Computed values

At the r2SCAN+D3(BJ) level, C18H8N4O2 [C2/m] (+2% uniaxial strain along [100]) shows a cell length a of 10.55 Å, a cell length b of 15.94 Å, a c lattice constant of 3.673 Å, a volumetric mass density of 1.686 g/cm³, a mean NN distance of 1.201 Å and a shortest N–X distance (X in the first shell) of 1.310 Å. Experiment gives C18H8N4O2 (C2/m) a = 10.591, b = 16.035, c = 3.802 Å (296 K, X-ray diffraction, on the paper's own axes).

According to DFT (r2SCAN), Sr10MnRu4O20 [I4/mmm] has a volumetric mass density of 5.79 g/cm³, an energy relative to competing phases of 5 meV/atom, a cohesive energy per atom of 5.38 eV per atom and a DOS at E_F of 0.20 per eV per atom.

According to PET-OMAD-S+D3(BJ) (machine-learned potential), C8H6I4 [P-1] (at 1.5 GPa) (remark: without LO-TO splitting) has a highest phonon wavenumber at q = 0 (without LO–TO splitting) of 3065 cm⁻¹.

At the HSE06 + SOC level, p-type transport in Sr5Si3 [I4/mcm] shows a 600 K Seebeck coefficient when doped to 1e+18 carriers per cubic centimeter of 24 μV K⁻¹, a 600 K Seebeck coefficient when doped to 1e+19 carriers per cubic centimeter of 26 μV K⁻¹, a 600 K Seebeck coefficient when doped to 1e+20 carriers per cubic centimeter of 41 μV K⁻¹ and a 600 K Seebeck coefficient when doped to 1e+21 carriers per cubic centimeter of 43 μV K⁻¹.